DFT results

When GaBiO3 (space group R-3, rhombohedral) is calculated with r²SCAN, the volume is 15.5 Å³/atom.
When Y2AsS (space group R-3m) is calculated with r²SCAN, for the best-conducting or the mean polarisation, the lowest plasmon energy (best-conducting or mean polarization) is 1.75 eV.
We ran EAM (force field) on beta1-AlCu3 (space group Fm-3m, cubic) (+1.6% biaxial strain in the (001) plane) and found that its energy difference ΔE with respect to the unstrained lattice is 6.090 meV/atom and its mean biaxial stress (tension positive) is 5.369 GPa.
When Cu4NdTe4 (space group R-3m, rhombohedral) is calculated with r²SCAN+rVV10, the ΔHf is -0.42 eV per atom.
We ran r²SCAN on Cr5Fe3S12 (space group P-3, trigonal) and found that its maximum on-site magnetic moment is 3.64 μ_B, its net magnetization is 0.13 T and its energy gain of the FM state over the most stable alternative spin configuration is -117 meV per magnetic atom.
We ran PBEsol on BiLi2NaO4 (space group Cmmm, orthorhombic) and found that its crystallographic density Dx is 5.74 g/cm³.
When LiMgPO4 (space group Pnma) is calculated with a hybrid's calculation of manganese's light (HSE06 ΔSCF on r²SCAN+U's structure, scaled to measurement), the Mn²⁺ emission energy is 1.93 eV.
When γ-titanium aluminide (at 20 GPa) is calculated with EAM (force field), the lowest zone-centre optic mode frequency (negative when imaginary) is 235.4 cm⁻¹.